## a-Nb2O5-La2O3-ZrO2 (molar ratio 26.7:26:47.3)
r²SCAN+rVV10 results
remark: a learned potential made the glass; this method failed its lab check; its conductivities tend to be low
κ_AF at 300 K: 0.790 W/(m K)
thermal diffusivity at 300 K: 0.345 mm²/s

## As₂Ba₂Mg₂O (C2/m), electrons
r²SCAN with spin–orbit coupling results
maximum S²σ/τ at 300 K for abs(S) ≥ 100 μV/K: 3.0 ×10¹⁰ W/(m K² s)
maximum S²σ/τ at 600 K for abs(S) ≥ 100 μV/K: 8.3 ×10¹⁰ W/(m K² s)
maximum S²σ/τ at 900 K for abs(S) ≥ 100 μV/K: 19 ×10¹⁰ W/(m K² s)

## As₄CdSi₂Zn (I4̄)
r2SCAN results
mean Bader effective charge Q_B of Cd: 0.55 e
mean Bader effective charge Q_B of Zn: 0.62 e
mean Bader effective charge Q_B of Si: 1.32 e
mean Bader effective charge Q_B of As: -0.95 e

## delta-gallium monoselenide, uniaxially strained by +2.4% along [11̄00]
rev-vdW-DF2 results
computed bandgap energy: 0.46 eV
experimental value: GaSe (P63mc): band gap = 3.0 eV (film, 2 layers, 77 K, scanning tunnelling spectroscopy)

## orthorhombic perovskite O₃PrRh
r2SCAN results
B/G: 2.92
speed of longitudinal sound waves: 6.07 km s⁻¹
S-wave velocity V_S: 2.94 km s⁻¹
average sound speed v_avg: 3.31 km s⁻¹
Debye temperature: 426 K
minimum lattice thermal conductivity: 1.2 W/(m K)

## (H3O)BePO4 (Pna21)
r2SCAN results
heat of formation: -1.92 eV per atom

## C3H6NO5PZn (P21/c)
r²SCAN+rVV10 results
C 2p electron count per atom (filled states): 2.6
occupied C 2p band centre relative to the VBM: -5.12 eV
P 3p electron count per atom (filled states): 1.3
occupied P 3p band centre relative to the VBM: -4.98 eV
O 2p electron count per atom (filled states): 5.0
occupied O 2p band centre relative to the VBM: -2.73 eV

## AgO₈S₂Se (C2/m)
r²SCAN+rVV10 results
energy above the ground-state hull: 111 meV atom⁻¹
cohesive energy: 3.85 eV per atom
crystal density: 3.90 g/cm3